Simulation summary

Na$_{2}$TeO$_{3}$ in P2$_{1}$/c was studied in HSE06, where its formation energy equals -1.49 eV/atom. When Na2TeO3 (P21/c) is measured, the formation enthalpy is -1003 kJ/mol.
A random alloy of Mo0.75Cr0.25P4 in C2/c was studied in r²SCAN, where its formation energy equals -0.36 eV/atom.
CdTiO$_{3}$ in R3c was studied in MACE-MPA-0+D3(BJ) (machine-learned potential), where its formation energy equals -2.43 eV/atom. Experimentally, CdTiO3 (phase not stated) has a formation enthalpy of -1231.8 kJ/mol (298 K).
Ba$_{2}$Au$_{2}$Ge in C2/m was studied in r²SCAN, where its formation energy equals -0.73 eV/atom.
CuAgCdSiSe$_{2}$Te$_{2}$ in P1 was studied in r²SCAN, where its formation energy equals -0.33 eV/atom.
Mg$_{4}$LaCd in P4/mmm was studied in MACE-MPA-0 (machine-learned potential), where its formation energy equals -0.07 eV/atom.
Within r²SCAN, TaCo2Ni in P4/mmm is found to have a formation energy of -0.17 eV/atom.
Within r²SCAN, La$_{3}$In$_{4}$ in Cmcm is found to have a formation energy of -0.61 eV/atom.
orthorhombic EuF$_{3}$ was studied in vdW-DF-cx, where its formation energy equals -3.73 eV/atom. Experimentally, it has a formation enthalpy of -1619 kJ/mol.
Within r²SCAN, CoPdZn$_{2}$ in I4/mmm is found to have a formation energy of -0.24 eV/atom.
Within r²SCAN+rVV10, UGeI$_{6}$ in C2/m is found to have a formation energy of -0.75 eV/atom.
Within r²SCAN, Sc$_{5}$Ru$_{2}$ in C2/c is found to have a formation energy of -0.40 eV/atom.
Within vdW-DF3-opt2, Cs$_{2}$Hg$_{6}$S$_{7}$ in P4$_{2}$nm is found to have a formation energy of -0.46 eV/atom.
Al$_{5}$P$_{4}$As in R3m was studied in LDA, where its formation energy equals -0.60 eV/atom.
Within r²SCAN, MoRu$_{2}$B$_{4}$ in Immm is found to have a formation energy of -0.32 eV/atom.
CaGa$_{2}$ in P6$_{3}$/mmc (non-spin-polarized) was studied in r²SCAN, where its formation energy equals -0.60 eV/atom. Experiment gives CaGa2 (P63/mmc) a formation enthalpy of -116 kJ/mol (at 298 K, by liquid-gallium solution calorimetry).
Within LDA, AgRhSe$_{2}$ in R3m (remark: doubtful: it includes the strain energy of another functional's geometry) is found to have a formation energy of -0.20 eV/atom.
Within r²SCAN+rVV10, SiSe in Pnma is found to have a formation energy of 0.03 eV/atom.
K2RbAg3O6 in P2/m was studied in SevenNet-l3i5 (machine-learned potential), where its formation energy equals -0.66 eV/atom.
Rb$_{2}$RhO$_{4}$ in C2/m was studied in r²SCAN, where its formation energy equals -1.08 eV/atom.
Within r²SCAN+rVV10, Ca$_{4}$MgN in Cmcm is found to have a formation energy of -0.46 eV/atom.
Within r²SCAN, NbMo in Pm-3m is found to have a formation energy of -0.13 eV/atom.
Within vdW-DF3-opt2, 1T-MoS$_{2}$ is found to have a formation energy of -0.70 eV/atom. Experimentally, MoS2 (P63/mmc) has a formation enthalpy of -275 kJ/mol, or -0.95 eV/atom (298 K).
Within r²SCAN, MgZrIrPt in I-4m2 is found to have a formation energy of -0.92 eV/atom.